{"compound": "Cd3 Cu2 Rb10 Sb2 Sn3", "space_group": "Cmcm, no. 63", "method": "DFT (r2SCAN)", "average volume per atom [Å³ per atom]": 39.4}
{"compound": "Nb2 Ta1 Ti6", "space_group": "Ibam, no. 72", "method": "DFT (r2SCAN)", "average volume per atom [Å³ per atom]": 17.7}
{"compound": "Zr3NiGe2Si2", "space_group": "Pmm2", "system": "at 20 GPa", "method": "DFT (r2SCAN)", "average volume per atom [Å³ per atom]": 15.2}
{"compound": "B2 Ir2 Ta1", "space_group": "Cc, no. 9", "method": "DFT (r2SCAN)", "average volume per atom [Å³ per atom]": 11.5}
{"compound": "Pt1 Se4 Sn1", "space_group": "P2/c, no. 13", "method": "HSE06+D3", "average volume per atom [Å³ per atom]": 22.5}
{"compound": "Gd1 Pd2 Rh3", "space_group": "P6_322, no. 182", "method": "PBE+U", "average volume per atom [Å³ per atom]": 16.4}
{"compound": "SnBF4", "space_group": "P21/c", "method": "DFT (r2SCAN)", "average volume per atom [Å³ per atom]": 13.3}
{"compound": "Mo8 Ta1", "space_group": "I4/mmm, no. 139", "method": "EAM (force field)", "average volume per atom [Å³ per atom]": 15.8}
{"compound": "Zr2TiV6Mn3", "space_group": "Immm", "system": "-0.5% uniaxial strain along [001]", "method": "DFT-PBEsol", "average volume per atom [Å³ per atom]": 13.8}
{"compound": "Cu1 Ge1 S7 Y3", "space_group": "P6_3, no. 173", "method": "DFT (r2SCAN)", "average volume per atom [Å³ per atom]": 20.5}
{"compound": "Cr5 In1 Se8", "space_group": "Cm, no. 8", "method": "DFT (r2SCAN)", "average volume per atom [Å³ per atom]": 21.8}
{"compound": "Cd1 Cu2 Se4 Si1", "space_group": "I-42m, no. 121", "method": "DFT-PBEsol", "average volume per atom [Å³ per atom]": 21.9}
{"compound": "As1 B4 P1 Sb2", "space_group": "Amm2, no. 38", "system": "under biaxial strain of +0.75% in the (010) plane", "method": "vdW-DF3-opt2", "average volume per atom [Å³ per atom]": 15.5}
{"compound": "Ni1 O4 S1", "space_group": "Cmcm, no. 63", "method": "r2SCAN+U+rVV10", "average volume per atom [Å³ per atom]": 10.5, "expt.": "volume 10.68 Å³/atom (diffraction)"}
{"compound": "La2Zn2PSbO2", "space_group": "P4mm", "system": "+3% uniaxial strain along [100]", "method": "DFT (r2SCAN)", "average volume per atom [Å³ per atom]": 20.1}
{"compound": "Ho5 Ir4 Si10", "space_group": "P4/mbm, no. 127", "method": "DFT (r2SCAN)", "average volume per atom [Å³ per atom]": 17.6}
{"compound": "Ru5 V4 Zn1", "space_group": "P4/mmm, no. 123", "method": "DFT (r2SCAN)", "average volume per atom [Å³ per atom]": 13.4}
{"compound": "As1 C2 Nb4 Sn1", "space_group": "P-6m2, no. 187", "method": "DFT (r2SCAN)", "average volume per atom [Å³ per atom]": 15.2}
{"compound": "B2 Ti1 V1", "space_group": "Pmc2_1, no. 26", "system": "2:2 superlattice", "method": "DFT-PBEsol", "average volume per atom [Å³ per atom]": 9.6}
{"compound": "YAlCO", "space_group": "P63mc", "method": "DFT (r2SCAN)", "average volume per atom [Å³ per atom]": 13.4}
{"compound": "As1 Ca4 P11", "space_group": "P1, no. 1", "system": "under biaxial strain of +2% in the (100) plane", "method": "DFT-PBEsol", "average volume per atom [Å³ per atom]": 21.7}
{"compound": "Fe1 Pt3 Sc2 Si4", "space_group": "P-4m2, no. 115", "method": "DFT (r2SCAN)", "average volume per atom [Å³ per atom]": 15.8}
{"compound": "C20H16CoN6O10", "space_group": "P-1", "method": "r2SCAN+rVV10", "average volume per atom [Å³ per atom]": 9.2}
{"compound": "Cs3K(O2)3", "space_group": "R-3c", "method": "DFT (r2SCAN)", "average volume per atom [Å³ per atom]": 21.8}